SnCd2Cs2Te4 in C2/m, monoclinic, -1% [100] uniaxial strain by r²SCAN => cell parameter a 17.23 Å, b 4.724 Å, unit-cell parameter c 9.016 Å, ρ 5.337 g/cm3, average nearest-neighbor distance 3.105 Å, smallest first-neighbour distance of tellurium 2.768 Å
FeCoLaSrO6 in Cm, monoclinic by HSE => magnitude of the largest Fe magnetic moment within atomic spheres 3.85 μ_B, magnitude of the largest Co magnetic moment within atomic spheres 1.46 μ_B
GaBa2SbO in P21/m, monoclinic by HSE06 + SOC => thermoelectric power of the undoped crystal at 300 K with density-of-states scattering -809 uV/K, thermoelectric power of the undoped crystal at 600 K with density-of-states scattering -420 uV/K, thermoelectric power of the undoped crystal at 900 K with density-of-states scattering -286 uV/K
SrY6TcSi8O28 in P1 by r²SCAN => E_f -3.28 eV per atom
In4Pd2Ho5 in Pbam, orthorhombic by r²SCAN => E_f -0.81 eV per atom
FeLa2KO6 in R-3, rhombohedral by AM05 => magnetization M 0.30 μ_B/atom
ZnPd4Mg2La in R-3m, rhombohedral by r²SCAN => theoretical bandgap 0.00 eV
Péligot's salt (potassium chlorochromate) by r²SCAN => ratio of bulk to shear moduli (K/G) 2.19, P-wave velocity VP 3.19 km/s, transverse acoustic velocity 1.70 km/s, Debye-averaged speed of sound 1.90 km/s, θD 212 K, lower limit of lattice thermal conductivity 0.52 W/(m·K)
CaSrS2 in P4/mmm, tetragonal by r2SCAN+rVV10 => ratio of bulk to shear moduli (K/G) 1.48, P-wave velocity VP 5.92 km/s, transverse acoustic velocity 3.53 km/s, Debye-averaged speed of sound 3.91 km/s, θD 397 K, lower limit of lattice thermal conductivity 0.84 W/(m·K)
SrCa3Po4 in Pm-3m by HSE => cell parameter a 6.630 Å, ρ 5.946 g/cm3, average nearest-neighbor distance 3.315 Å, smallest first-neighbour distance of polonium 3.315 Å, longest Po–neighbour distance in the first coordination sphere 3.315 Å
ZnNa2O2 in P21/c, monoclinic by r²SCAN => 44 component of the elastic stiffness tensor in Voigt notation 35.6 GPa, 55 component of the elastic stiffness tensor in Voigt notation 28.8 GPa, 66 component of the elastic stiffness tensor in Voigt notation 35.8 GPa, 15 component of the elastic stiffness tensor in Voigt notation -3.5 GPa, 25 component of the elastic stiffness tensor in Voigt notation -1.4 GPa, 35 component of the elastic stiffness tensor in Voigt notation -1.2 GPa
Im-3m V (110)/F-43m AlAs (110) contact by r2SCAN+rVV10 with HSE06 band edges (remark: this method failed a lab check: a barrier's change between two metals on one substrate) => n-type SBH 0.563 eV, p-type SBH 1.42 eV
maricite-type AgMgVO4, Tb on Ag's site by HSE (remark: 4f levels left out) => (2+/+) CTL above the VBM 2.08 eV, (2+/+) CTL below the CBM 1.73 eV, (+/0) CTL above the VBM 2.42 eV, (+/0) CTL below the CBM 1.40 eV
Ba4GeI4 in C2/m, monoclinic by r2SCAN+rVV10 => vibrational free energy F_vib at T = 50 K 11 meV atom⁻¹, vibrational free energy F_vib at T = 100 K 1 meV atom⁻¹, vibrational free energy F_vib at T = 200 K -36 meV atom⁻¹, vibrational free energy F_vib at T = 298 K -86 meV atom⁻¹, vibrational free energy F_vib at T = 600 K -281 meV atom⁻¹, vibrational free energy F_vib at T = 1000 K -601 meV atom⁻¹
Ni9Gd2La in R-3m, rhombohedral by r²SCAN => G 54 GPa, E 143 GPa
tetrahedrite Cu12Sb4S13 by r²SCAN => logarithmic volume derivative of the magnetic moment 0.45, bulk modulus under hydrostatic loading 67.4 GPa [experiment: bulk modulus 56.4 GPa (cubic tetrahedrite, low-pressure region, synchrotron X-ray diffraction in diamond anvil cell)]
Bi14PdBr16 in P-1 by r2SCAN+rVV10 => electron effective mass 2.40 mₑ
ULiN2 in I41/amd, tetragonal by r²SCAN => nearest-neighbour Li–N distance 2.24 Å, nearest-neighbour U–N distance 2.24 Å
GaIrFeV in F-43m, cubic by r²SCAN (remark: metallic, and in good metals electrons carry most of the heat) => ratio of bulk to shear moduli (K/G) 2.72, P-wave velocity VP 5.23 km/s, transverse acoustic velocity 2.60 km/s, Debye-averaged speed of sound 2.92 km/s, θD 368 K, lower limit of lattice thermal conductivity 1.0 W/(m·K)
Sn2SrBaSe4 in P2/m, monoclinic by r2SCAN+rVV10 shifted to the HSE06 gap => theoretical energy difference ΔE (absorption onset minus band gap) 0.50 eV, absorption threshold for vertical transitions at α = 10 μm⁻¹ 2.72 eV, direct absorption coefficient at 589 nm 1.2 per μm, ideal PCE at 0.5 μm absorber thickness (direct transitions only) 19.1 %
Ti3S in Cmcm by GGA-PBEsol (remark: without LO-TO splitting) => highest Γ-point phonon frequency 393 cm-1
CdAgScTe3 in P1 by r²SCAN => ω_max(Γ) of the simulation cell 248.8 cm-1
Li2Mg2Cu in R-3m by r²SCAN => magnetization M 0.00 μ_B/atom
(10-11) AlFeLa2O6 surface in R-3, rhombohedral, outermost layer O, subsurface a half layer of Al and LaO, from the bulk band edges by r2SCAN+U => surface ionization potential (IP) 6.31 eV